First-principles data

1. orthorhombic indium sulphide (Cmc2_1, #36), hole-type charge carriers: r2SCAN+SOC maximum power factor per unit relaxation time (PF/τ) at 300 K 42 ×10¹⁰ W/(m K² s), maximum power factor per unit relaxation time (PF/τ) at 600 K 72 ×10¹⁰ W/(m K² s), maximum power factor per unit relaxation time (PF/τ) at 900 K 83 ×10¹⁰ W/(m K² s)
2. hexagonal TiSi2N4 (P6_3/mmc, #194): HSE06 hybrid DFT V/N 11 A^3/atom
3. CaCoAuP (P4/nmm): r2SCAN meta-GGA magnitude of the Co quadrupole coupling constant 19.4 MHz, highest Co NQR frequency 4.15 MHz, electric field gradient asymmetry η at the phosphorus nucleus 0.00
4. HfNb2Te4Se2 (P3m1): HSE06 hybrid DFT largest absolute integrated magnetization in any Nb atomic sphere 0.69 μ_B
5. Ba3As2P (P-62m), electrons: HSE06+SOC maximum power factor per unit relaxation time (PF/τ) at 300 K 4.5 ×10¹⁰ W/(m K² s), maximum power factor per unit relaxation time (PF/τ) at 600 K 15 ×10¹⁰ W/(m K² s), maximum power factor per unit relaxation time (PF/τ) at 900 K 28 ×10¹⁰ W/(m K² s)
6. NpOI (P4/nmm): r2SCAN+rVV10 hole eff. mass (ab plane) 6.2 m_e
7. orthorhombic Nb12CuSn3 (Pmmm, #47): r2SCAN meta-GGA DOS at EF with SOC 1.22 per eV per atom
8. tetragonal Y2TiInN (P4/mmm, #123): r2SCAN meta-GGA ρ × λ (worst axis) 49.1 ×10⁻¹⁶ Ω m², transport spin polarization 5 %
9. tetragonal cobalt difluoride (P4_2/mnm, #136): DFT-LDA V/N 11 A^3/atom; vs measured: volume 11.68 Å³/atom (diffraction)
10. trigonal Mg11N (P-3m1, #164): r2SCAN meta-GGA formation enthalpy -0.2 eV atom⁻¹
11. tetragonal TaZn2Ga (P4/mmm, #123): r2SCAN meta-GGA Ta 5d PDOS at EF (states/eV/Ta atom) 0.48, Zn 3d PDOS at EF (states/eV/Zn atom) 0.010, Ga 4s PDOS at EF (states/eV/Ga atom) 0.003, Ga 4p PDOS at EF (states/eV/Ga atom) 0.12
12. rhombohedral ZnIn2SnF6 (R-3, #148): r2SCAN meta-GGA bulk modulus B0 48 GPa
13. Li31MnO8SCl15 (Cm): r2SCAN meta-GGA theoretical electronic band gap 2.5 eV
14. monoclinic Rb3PbCr2Br9 (Cm, #8): r2SCAN+U+rVV10 shifted to the HSE06 gap long-wavelength refractive index 2.04, electronic part of the relative permittivity (εel) 4.15, 589 nm refractive index 2.44, long-wavelength refractive-index anisotropy 0.031, birefringence at 589 nm 0.292, direct optical absorption onset E_onset at 1 μm⁻¹ 1.91 eV
15. triclinic C14H18N4O12Zn (P-1, #2): r2SCAN+rVV10 energy above the hull (EAH) 227 meV/atom, cohesive energy 4.75 eV atom⁻¹, D_calc 1.90 g cm⁻³
16. monoclinic CaPt2Si3 (C2/m, #12): r2SCAN meta-GGA per-atom electron population of the occupied Pt(5d) states 9.0, occupied Pt 5d band centre relative to EF -4.71 eV, per-atom electron population of the occupied Si(3p) states 3.0, occupied Si 3p band centre relative to EF -4.53 eV
17. rhombohedral V5Ga2C3 (R-3m, #166): r2SCAN meta-GGA rigidity modulus 143 GPa, elastic modulus 348 GPa, Poisson ratio (ν) 0.22, D_calc 6.38 g cm⁻³, incompressibility K 204 GPa, universal anisotropic index 0.11
18. monoclinic Ca3RhGa3 (C2/m, #12): r2SCAN meta-GGA formation enthalpy -0.6 eV atom⁻¹
19. rhombohedral CeSnO4 (R-3m, #166), m/n superlattice, m = 1, n = 1: TM V/N 12 A^3/atom
20. Be35MnSe36 (Cm): r2SCAN meta-GGA bulk modulus B0 59 GPa
21. rhombohedral GaIn4As3Bi2 (R3m, #160), in the GaIn4As3Sb2 lattice: PET-MAD-S 1.6 (machine-learned potential) (remark: without LO-TO splitting) highest optical phonon frequency at Γ 253 1/cm
22. chalcopyrite copper aluminium diselenide (I-42d, #122), point defect Vac(Se), at the defect's most favorable μ limit: r2SCAN with HSE06 band edges formation energy (EF = Eg/2) 2.43 eV
23. K2BaCd2H8 (R-3m): HSE06 hybrid DFT theoretical electronic band gap 4.4 eV
24. orthorhombic Y3Au4Ga4 (Immm, #71): r2SCAN meta-GGA DOS at EF with SOC 0.38 per eV per atom
25. Heusler ScNi2Ga: r2SCAN meta-GGA interband imaginary permittivity ε″ at 0.5 eV 26, interband imaginary permittivity ε″ at 0.75 eV 23, interband imaginary permittivity ε″ at 1 eV 24, interband imaginary permittivity ε″ at 1.25 eV 30, interband imaginary permittivity ε″ at 1.5 eV 15, interband imaginary permittivity ε″ at 2 eV 15
26. CaGe2O5 (P-1): r2SCAN shifted to the HSE06 gap direct optical absorption onset E_onset at 1 μm⁻¹ 5.07 eV, theoretical absorption onset energy minus bandgap 0.45 eV, direct optical absorption onset E_onset at 10 μm⁻¹ 5.97 eV, direct optical absorption coefficient α at λ = 589 nm 0.00 per μm, ideal solar cell efficiency for a 0.5 μm thick absorber with direct absorption only 0.0 %
27. Pn-3m SiC2N4(110) on F-43m BeS(110): r2SCAN+rVV10 with HSE06 band edges VBM of SiC2N4 relative to BeS -0.19 eV, CBM of SiC2N4 relative to BeS 1.30 eV
28. SnO2(100)/Pd(001) interface: r2SCAN+rVV10 (remark: this method failed a lab check: a work of adhesion's change between two substrates) work of separation 1.44 J/m^2, adhesion energy Wad (capped at twice the metal's surface energy) 1.44 J/m^2, Young contact angle θY 108 °
29. Mo(111) deposited on bcc W(111), coincidence cell 3: r2SCAN+rVV10 work of separation 7.84 J/m^2, minimum interfacial distance 2.72 Å, ΔΦ (Mo relative to W) -0.264 eV
30. orthorhombic CoNiIr4 (Cmc2_1, #36): r2SCAN meta-GGA D(EF) 1.10 per eV per atom
31. Al0.0625Ga0.9375As0.8125P0.1875/In0.375Al0.375Ga0.25P heterojunction (substrate: GaAs(001)): HSE06+SOC CBM of In0.375Al0.375Ga0.25P relative to Al0.0625Ga0.9375As0.8125P0.1875 0.032 eV, VBM of Al0.0625Ga0.9375As0.8125P0.1875 relative to In0.375Al0.375Ga0.25P 0.551 eV, theoretical band gap of Al0.0625Ga0.9375As0.8125P0.1875 1.525 eV, theoretical band gap of In0.375Al0.375Ga0.25P 2.108 eV
32. tetragonal ZrCuAu (I4mm, #107): r2SCAN meta-GGA CIELAB lightness L* 78, a* coordinate in CIELAB color space -2, b* (CIELAB color) 9, C*ab 9